At the MS2 level, B2NP (P-4m2) (-1.5% equibiaxial strain in (001)) shows a calculated E_g^dir of 1.686 eV.
Measurements on CdSO4 (Pmn21) find a formation enthalpy of -933.2 kJ/mol (powder, standard thermochemical table). According to r²SCAN, CdSO4 (I-42m) has a formation energy of -1.5 eV/atom.
At the HSE level, LiInCl2 (I4/mcm) shows a calculated E_g^dir of 0.80 eV.
Experiment gives VO (Fm-3m) a volume of 8.57 Å³/atom (diffraction). According to r²SCAN, VO (vanadium(II) oxide) (Amm2) has a volume of 10 Å³ per atom.
According to the learned potential PET-MAD, at its own relaxed structure and not DFT's, TaWH2 (Pmna) has a volume V after geometry optimisation with a machine-learned force field of 9.61 Å³ per atom, a MLIP formation energy (MLIP-relaxed structures) of 0.055 eV/atom and a machine-learned force field energy above the hull of competing phases at MLFF-optimised geometries of 173 meV atom⁻¹.
According to GGA-PBEsol, CsK3Br4 (Pm-3m) has a formation energy of -1.8 eV/atom.
According to GGA-PBEsol, ZrNi2Zn (P63/mmc) has a mass density of 8.11 g/cc and a total density of states (TDOS) at E_F of 0.62 per eV per atom.
According to r2SCAN+rVV10, InBi (indium monobismuthide) (I4/mmm) has a formation energy of 0.1 eV/atom.
At the r²SCAN level, Cs2LaLuO4 (C2/m) shows a magnetic moment per atom of 0.0 μ_B/atom.
At the GGA-PBE level, LaLiSi3 (I4mm) shows a formation energy of -0.3 eV/atom.
According to r²SCAN, SrLa2Zn3Sn3 (P-6m2) has a mass density of 6.25 g/cc, a decomposition energy ΔE_d (compound minus competing phases) of 30 meV atom⁻¹, a cohesive energy per atom of 3.34 eV/atom and a total density of states (TDOS) at E_F of 0.48 per eV per atom.
According to r2SCAN+rVV10, K2AgSb (P6_3/mmc) has a formation energy of -0.4 eV/atom.
According to r²SCAN, Mg4Sb2O9 (P-3c1) has a magnetic moment per atom of 0.0 μ_B/atom.
At the GGA-PBE level, CuInW2O8 (P2) shows a shear modulus (VRH average) of 44.06 GPa, a Young's modulus (Voigt–Reuss–Hill average) of 118.2 GPa, a polycrystalline Poisson's ratio ν (Hill average) of 0.341, a longitudinal wave velocity of the polycrystalline aggregate of 4.867 km/s and an aggregate shear-wave velocity V_S of 2.392 km/s.
Experimentally, Mo0.5W0.5Se2 (monolayer, P63/mmc) has an optical gap of 1.65 eV (monolayer, 12 K, photoluminescence). According to GLLB-SC, a sheet of WMoSe4 (C2/m) (1 layer thick) has a calculated band-gap energy of 2.1 eV.
Experiment gives SiO2 (P3221) a volume of 12.56 Å³/atom (diffraction). According to BKS (force field), β-cristobalite SiO2 (I-42d) has a volume of 17 Å³ per atom.
At the SCAN level, Mo3Ni (Pm-3m) shows an electronic density of states near the Fermi level (within about 0.2 eV) of 0.766 states/eV per atom and an average v_F of 5.448 10⁵ m/s.
According to HSE, KBa2ScTe4 (Cmmm) has a calculated E_g^dir of 1.93 eV.
According to GGA-PBEsol, hcp Cd (P63/mmc) has a lowest zone-centre optic mode frequency (negative when imaginary) of 39.98 1/cm.
According to PBE+D3(BJ), a sheet of Hf2N2ClBr (R3m) (3-layer-thick film) has a cleavage energy of 0.3 J/m2.
According to PBEsol+DMFT at 600 K with a fixed double counting, paramagnetic, C15 GdFe2 (double counting: fixed, kelvin: 600) has a paramagnetic DMFT band gap of 0.0 eV, a DMFT quasiparticle mass enhancement m*/m_b of 3.1, a linear specific-heat coefficient γ (DMFT, per f.u.) of 56.0 mJ/(mol K²), a long-time μ_loc (DMFT) of 1.5 Bohr magnetons and an instantaneous on-site magnetic moment m_inst (DMFT) of 2.25 Bohr magnetons.
According to r2SCAN+rVV10, Sr3Fe2O5(OH)2 (Cmmm) has a calculated E_g^dir of 1.71 eV.
At the HSE06 defect energies in mass action level, WSe2–WS2 mixed crystal with 10% WS2 and Nb impurities at a density of 10^19.33 cm⁻³ (growth conditions: 800 °C, anion share 0) shows a log10 of the hole concentration in cm⁻³ of 18.45, a log₁₀(solubility/cm⁻³) of 20.36 and a thermodynamic supersaturation of -0.530 eV.
According to GGA-PBEsol, Zn5S4Se (I-4m2) (-2.4% equibiaxial strain in (001)) has an electron effective mass of 0.15 mₑ.